First-principles data

Calculations on PSeS (Fdd2, No. 43) with HSE06 hybrid DFT yield a theoretical least direct gap of 2.20 eV. Calculations on I-Cu2WS4 with HSE06+D3 yield a theoretical band gap of 2.3 eV. In the lab, it shows a band gap of 2.1 eV (powder, diffuse reflectance). With r2SCAN, from the optical spectrum, we obtain for the silver oxide AgO (P4/mbm, No. 127) a plasma energy of the free electrons of 3.00 eV. Calculations on InSnO3F (Amm2, No. 38) with r2SCAN+rVV10 yield a theoretical Kane energy of the transition across the least direct gap of 0.52 eV. Calculations on Y4O4TeSe (P4/mmm) (temperature: 300) with PET-OMat, anharmonic (SCPH), static frequency at 300 K, on a structure that the potential relaxed and DFT didn't yield a static frequency of the lowest optical mode at Γ at 300 K by SCPH in a learned potential of 25 cm⁻¹. With DFT (PBEsol), we obtain for Ti2VC2N (I4mm, No. 107) a volume of 9 Å³/atom. Calculations on a 2D sheet of 1T-SnSe2 (2 layers) with PBEsol+D3 yield a cleavage energy of 0.4 J/m2. With r2SCAN meta-GGA, we obtain for NiMn2O4 (Imma) a density of 5.30 g/cm³, an energy above competing phases of 14 meV/atom and a cohesive energy of 5.04 eV/atom. With PBE0@PBE, we obtain for zinc-blende BP a theoretical band gap of 2.6 eV. In experiments on it, the band gap is 2.0 eV (zinc blende). Calculations on cubic perovskite CsHgF3 (Pm-3m) (at 5 GPa) with HSE06@PBE yield a theoretical band gap of 2.6 eV. Calculations on CsTi2ICl4 (C2/m, No. 12) with r2SCAN+U+rVV10 yield a formation energy of -1.8 eV/atom. Calculations on L12 HfAl3 with DFT-LDA yield a bulk modulus of 116 GPa. Calculations on calcite LuBO3 with DFT (PBEsol) (remark: without LO-TO splitting) yield a highest zone-center phonon frequency of 1230 cm-1. Calculations on rock-salt SrTe (Fm-3m) with GW (G₀W₀@PBE) yield a theoretical band gap of 2.7 eV. As measured, SrTe (Fm-3m) has a smallest direct gap of 3.6 eV (optical spectroscopy). With HSE06@PBE, we obtain for CdBiS2Cl(0 0 1) surface (Pnma, No. 62) (6.3 Å film) a theoretical band gap of 2.1 eV. Calculations on Li2Si6O13 (P-1, No. 2) with r2SCAN+rVV10 yield a density of 2.30 g/cm³ and a cohesive energy of 6.23 eV/atom. Calculations on the cesium gold telluride CsAuTe (Pmma, No. 51) with r2SCAN meta-GGA yield a density of 6.18 g/cm³, an energy above competing phases of -53 meV/atom and a cohesive energy of 2.96 eV/atom. Calculations on the calcium tin sulfide Ca3SnS4 (R3m, No. 160) with r2SCAN+rVV10 yield a density of 3.27 g/cm³, an energy above competing phases of 25 meV/atom and a cohesive energy of 4.77 eV/atom. With r2SCAN meta-GGA, we obtain for the potassium strontium phosphide K7Sr2P (P-3m1, No. 164) a least plasma energy over polarisations of 1.20 eV, a share of sunlight that a flat surface absorbs of 32 %, a plasmonic quality −ε1/ε2 at 633 nm of 3.71, a reflectance at 633 nm of 77 %, a transmittance of daylight through a film 10 nm thick of 90 % and a contrast of the reflectance between polarisations at 633 nm of 14 points. Calculations on W2SeS3(0001) surface (P-3m1, No. 164) with r2SCAN+rVV10 yield a surface energy of 0.2 J/m2. With r2SCAN meta-GGA, we obtain for Pd (Fm-3m, No. 225) (-3% biaxial strain in the (001) plane) a theoretical band gap of 0.0 eV. In the lab, unstrained Pd (Fm-3m) shows a band gap of 0 eV (a metal, no gap). Calculations on Hf2CO (R3m, No. 160) with r2SCAN meta-GGA yield a formation energy of -1.5 eV/atom. Calculations on the tin lead telluride Sn3PbTe4 (Pm-3m, No. 221) with PET-OMAD-S (machine-learned potential) yield a formation energy of -0.3 eV/atom. With optB86b-vdW, we obtain for HgCdO2 (C2/m) a formation energy of -0.8 eV/atom. Calculations on the manganese technetium oxide MnTcO3 (R-3, No. 148) with r2SCAN+U yield a formation energy of -1.9 eV/atom. With r2SCAN+rVV10, we obtain for the hafnium zirconium sulfide HfZrS4 (Imma, No. 74) a formation energy of -1.8 eV/atom. With r2SCAN meta-GGA, we obtain for Cs2SbI2Cl3 (Cm, No. 8) a density of 3.54 g/cm³, an energy above competing phases of 40 meV/atom and a cohesive energy of 2.74 eV/atom. Calculations on the nickel iron vanadium oxide NiFeVO4 (Imma, No. 74) (transition: Curie) with r2SCAN+U fit to orders yield a mean-field Curie temperature by the fit to orders of 563 K, a Curie-Weiss temperature by the fit to orders of -624 K, a magnon bandwidth by the fit to orders of 123 meV and a spin-wave stiffness by the fit to orders of 1586 meV Å². Calculations on Pt2GeSi (P4/mmm, No. 123) (on the lattice of Ru2GeSi) with PET-OMat-S (machine-learned potential) (remark: without LO-TO splitting) yield a highest zone-center phonon frequency of 366 cm-1. Calculations on the rubidium mercury tin fluoride Rb2Hg3Sn2F12 (C2/m, No. 12) with r2SCAN+rVV10 yield a density of 6.34 g/cm³ and a cohesive energy of 3.59 eV/atom. With PET-OMAD-S (machine-learned potential), we obtain for Ti3SiRu4 (Im-3m, No. 229) a transverse speed of sound in a polycrystal of 3.824 km/s and an elastic Debye temperature of 530.6 K. With r2SCAN meta-GGA, we obtain for Y2PSe (R-3m, No. 166) a formation energy of -2.0 eV/atom.